Within DFT-HSE06, Na3PrPm2S6 (C2/m) (remark: 4f levels left out) is found to have a calculated electronic band gap of 3.07 eV.
Within DFT-r2SCAN, Au3Pd2La (Imm2) is found to have a calculated electronic band gap of 0.00 eV.
Within DFT-HSE06, Y2Be2SiO7 (P-421m) is found to have a calculated electronic band gap of 7.00 eV.
NiPdF2 (R-3m) was studied in DFT-HSE06, where its calculated electronic band gap equals 0.00 eV.
Within DFT-r2SCAN, Pb4Pu5 (P6_3/mcm) is found to have a calculated electronic band gap of 0.00 eV.
Within DFT-HSE06, C19H15BrN2O (P-1) is found to have a calculated electronic band gap of 2.49 eV.
Pb2NbO8Se2Cl (P2_1) was studied in r2SCAN+D4, where its calculated electronic band gap equals 2.77 eV. When Pb2NbO8Se2Cl (monoclinic) is measured, the band gap is 3.67 eV.
Within DFT-r2SCAN, ZnSc3S (Cmcm) is found to have a calculated electronic band gap of 0.00 eV.
Within DFT-HSE06, MgAs4 (P41212) is found to have a calculated electronic band gap of 1.47 eV.
La4SbTeSe2 (Imma) was studied in DFT-HSE06, where its calculated electronic band gap equals 0.00 eV.
Ga2AuPtSr (P4/nmm) was studied in DFT-r2SCAN, where its calculated electronic band gap equals 0.00 eV.
WMo3Mg4N8 (Imm2) (-2% biaxial strain in the (001) plane) was studied in evGW0@r2SCAN, where its calculated electronic band gap equals 1.23 eV.
Cs5H4Br (C2/m) was studied in DFT-HSE06, where its calculated electronic band gap equals 3.86 eV.
Within DFT-HSE06, ZnCuLa2O6 (R-3) is found to have a calculated electronic band gap of 0.00 eV.
Within DFT-r2SCAN, Zn3Cu2Sr (P6/mmm) is found to have a calculated electronic band gap of 0.00 eV.
Within PBE0, Si3Ge5 (Amm2) (remark: doubtful: the run may have ended in a false, metastable or unconverged electronic or spin state) is found to have a calculated electronic band gap of 0.00 eV.
Within DD-RSH-CAM, InPO4 (P6_222) is found to have a calculated electronic band gap of 8.11 eV. In the lab, InPO4 (orthorhombic, Cmcm) shows a band gap of 4.5 eV.
Within r2SCAN+U, Mn4O7F (P2_1) is found to have a calculated electronic band gap of 0.00 eV.
Sc2Y2Te3Se2S2 (P2/m) was studied in DFT-HSE06, where its calculated electronic band gap equals 0.57 eV.
Within DFT-HSE06, Mn2PuSi2 (I4/mmm) is found to have a calculated electronic band gap of 0.00 eV.
Within DFT (LDA), C2Si3 (Imm2) is found to have a calculated electronic band gap of 0.00 eV.
Within DFT-HSE06, C26H24Cd2N6O14 (P-1) is found to have a calculated electronic band gap of 3.13 eV.
CrGe2 (P6_222) was studied in DFT-HSE06, where its calculated electronic band gap equals 1.15 eV.
Within DFT-HSE06, CdTl3Cs3Cl8 (R-3m) is found to have a calculated electronic band gap of 4.60 eV.
BaF2 (P63/mmc) was studied in DFT-HSE06, where its calculated electronic band gap equals 7.96 eV. When BaF2 (fluorite, Fm-3m) is measured, the band gap is 10.59 eV (low temperature).
Within DFT-HSE06, Ag2Li2Cl5 (Ima2) is found to have a calculated electronic band gap of 0.00 eV.
vacancy-ordered double perovskite Rb2TeBr6 (Fm-3m) was studied in PBE0, where its calculated electronic band gap equals 3.32 eV. Measurements on Rb2TeBr6 (Fm-3m) find a band gap of 2.19 eV (experimental optical value tabulated in a review).
Within DFT-HSE06, the (010) Co3CsO6 surface (C2/m) (8.4 Å film) is found to have a calculated electronic band gap of 1.87 eV.
C7H6ClN3 (P2_1/c) was studied in DFT-HSE06, where its calculated electronic band gap equals 3.83 eV.
SiC (P-4m2) (-1% biaxial strain in the (001) plane) was studied in N12, where its calculated electronic band gap equals 0.00 eV. In experiments on unstrained SiC (6H, P63mc), the band gap is 3.0 eV (300 K).
Pt2PdS3 (P4_2/mmc) was studied in DFT-HSE06, where its calculated electronic band gap equals 1.32 eV.
Within DFT-HSE06, a configurationally random alloy of Ca2Ni0.75Co0.25WO6 (P2_1/c) is found to have a calculated electronic band gap of 3.68 eV.